{"formula": "NiPt", "sg": "Pmma, No. 51", "xc": "GGA-PBEsol", "intrinsic resistivity at 300 K [μΩ-cm]": 7.1}
{"formula": "CaNi5As2", "sg": "Immm", "xc": "r²SCAN", "nickel 3d occupation number per atom": 8.9, "centre of gravity of the occupied Ni 3d states with respect to the Fermi energy [eV]": -1.98, "arsenic 4s occupation number per atom": 1.7, "centre of gravity of the occupied As 4s states with respect to the Fermi energy [eV]": -12.50, "arsenic 4p occupation number per atom": 4.0, "centre of gravity of the occupied As 4p states with respect to the Fermi energy [eV]": -4.92}
{"formula": "Sr4La4Al6WSiO24", "sg": "P4mm", "xc": "r²SCAN", "density [g/cm3]": 6.28, "formation energy ΔE_cp relative to the most competing phases [meV per atom]": 46, "energy of cohesion [eV per atom]": 6.49}
{"formula": "A-type yttrium oxide", "sg": "P-3m1, No. 164", "case": "n-type carriers", "xc": "HSE06 + SOC", "max. power factor/τ (T = 300 K) [×10¹⁰ W/(m K² s)]": 7.3, "max. power factor/τ (T = 600 K) [×10¹⁰ W/(m K² s)]": 33, "max. power factor/τ (T = 900 K) [×10¹⁰ W/(m K² s)]": 62}
{"formula": "Sr3In2Sn", "sg": "Cmmm, No. 65", "xc": "r²SCAN", "real relative permittivity (n² − k²) at 633 nm": -8.7, "ε_2 at 633 nm": 10}
{"formula": "ZrTi2Nb6", "sg": "Fmmm, No. 69", "xc": "r²SCAN", "calculated bandgap [eV]": 0.00}
{"formula": "ordered PtSe1.5Te0.5", "sg": "P2/m, No. 10", "case": "nanosheet, number of layers: 1", "xc": "rVV10", "cleavage energy E_cl [J m⁻²]": 0.61}
{"formula": "MgCu8Sn3", "sg": "P3m1", "xc": "r²SCAN", "calculated bandgap [eV]": 0.00}
{"formula": "α-manganese telluride", "sg": "P6_3/mmc, No. 194", "xc": "r²SCAN", "elastic stiffness C11 [GPa]": 88.2, "elastic stiffness C12 [GPa]": 38.7, "elastic stiffness C13 [GPa]": 35.0, "elastic stiffness C33 [GPa]": 93.5, "elastic stiffness C44 [GPa]": 23.5}
{"formula": "Lu2Ni12As7", "sg": "P-6, No. 174", "xc": "r²SCAN", "elastic stiffness C11 [GPa]": 242, "elastic stiffness C12 [GPa]": 134, "elastic stiffness C13 [GPa]": 122, "elastic stiffness C33 [GPa]": 230, "elastic stiffness C44 [GPa]": 45.9}
{"formula": "Ti2Co3NiSi4", "sg": "C222, No. 21", "xc": "HSE", "ΔE_f [eV per atom]": -0.50}
{"formula": "TaON", "sg": "C2/m", "case": "Ta vacancy, site 4i at 0.19 0 0.8, in the growth that favours it most", "xc": "r2SCAN with HSE06 band edges", "formation energy with the Fermi level at midgap [eV]": 7.02}
{"formula": "ScPtPdIn", "sg": "F-43m", "case": "-1.2% biaxial strain in the (111) plane", "xc": "MACE-MPA-0 (machine-learned potential)", "lowest q = 0 optical phonon frequency ν_opt (minus sign if imaginary) [1/cm]": 74.21}
{"formula": "ZrSn3F10", "sg": "Cmcm", "xc": "r²SCAN", "conduction-band effective mass [m0]": 1.70}
{"formula": "SrNb2Cu2", "sg": "I4/mmm, No. 139", "case": "at the lattice parameters of SrNb2Ir2", "xc": "HISS", "density of electronic states g(E) within roughly 0.2 eV on either side of the Fermi level [states/eV per atom]": 1.227}
{"formula": "SnCl3F3Si", "sg": "C2/m, No. 12", "xc": "rVV10", "ΔE_f [eV per atom]": -1.71}
{"formula": "Bi2Si3O9", "sg": "P6_3/m, No. 176", "xc": "r²SCAN", "frequency of the most intense Raman mode [1/cm]": 209, "integrated intensity of the strongest Raman line as a percentage of the total": 34, "Raman scattering efficiency of the most intense mode [×10⁻⁹ per cm per sr]": 230, "sum of the scattering efficiencies of all Raman lines [×10⁻⁹ per cm per sr]": 670, "orientationally averaged clamped-ion permittivity": 3.39}
{"formula": "SrCuMnS3", "sg": "P2_1/m, No. 11", "xc": "r2SCAN + SOC", "μ_orb of Cu (spins ∥ b) [Bohr magnetons]": 0.013}
{"formula": "ordered CsO4I0.5Br0.5", "sg": "I-4m2, No. 119", "case": "(001) biaxial strain, ε = +1%", "xc": "DFT-LDA", "volume [Å^3/atom]": 19.9}
{"formula": "RbMgZnBr5", "sg": "C2/c", "xc": "r2SCAN+rVV10", "rubidium 4p occupation number per atom": 6.0, "VBM-referenced center of mass of the occupied Rb 4p partial DOS [eV]": -8.82, "zinc 3d occupation number per atom": 10, "VBM-referenced center of mass of the occupied Zn 3d partial DOS [eV]": -5.35, "bromine 4p occupation number per atom": 5.7, "VBM-referenced center of mass of the occupied Br 4p partial DOS [eV]": -1.24}
{"formula": "BaGa2SiS6", "sg": "P1", "xc": "r²SCAN", "calculated minimum direct energy gap [eV]": 3.37, "expt.": "BaGa2SiS6 (alloy, R3): band gap 3.75 eV"}
{"formula": "SrSnIr2O6", "sg": "C2/m, No. 12", "case": "temperature: 300", "xc": "HSE", "κ_ph at 300 K along the most thermally conductive direction, from the BTE at the HSE06 level [W/(m K)]": 18.08, "mean lattice contribution to the thermal conductivity at 300 K with all elements monoisotopic (Boltzmann equation, HSE06) [W/(m K)]": 12.48, "4ph share of the total scattering rate of heat-carrying phonons at 300 K (HSE06 phonon BTE) [%]": 9.4, "cutoff MFP giving half of the total lattice thermal conductivity at 300 K by the BTE with the HSE06 hybrid functional [nm]": 30.1, "lattice thermal conductivity κ_a at 300 K (Boltzmann transport, HSE06 hybrid functional) [W/(m K)]": 18.07, "lattice contribution to the thermal conductivity along b at 300 K (Boltzmann transport, HSE06 hybrid functional) [W/(m K)]": 15.74}
{"formula": "ordered Sr0.75Ca0.25Br2", "sg": "R-3m, No. 166", "xc": "r2SCAN+rVV10", "Sr-site V_zz [×10²¹ V/m²]": 3.65, "electric field gradient asymmetry η at the strontium nucleus": 0.03, "Sr quadrupolar coupling magnitude [MHz]": 27.0, "maximum strontium nuclear quadrupole resonance (NQR) frequency [MHz]": 4.49, "Ca-site V_zz [×10²¹ V/m²]": 1.13, "electric field gradient asymmetry η at the calcium nucleus": 0.00}
{"formula": "Y6Sb3PSe2", "sg": "C2/m, No. 12", "xc": "r2SCAN+rVV10", "free-carrier plasma energy without interband screening [eV]": 3.74, "lowest of the three principal unscreened plasma energies [eV]": 3.62, "lowest plasmon energy [eV]": 1.09, "photon-energy span of the clear window above the plasmon [eV]": 0.00, "fraction of incident sunlight absorbed by an opaque specimen [%]": 63, "luminous transmittance of a 10 nm thick film [%]": 47}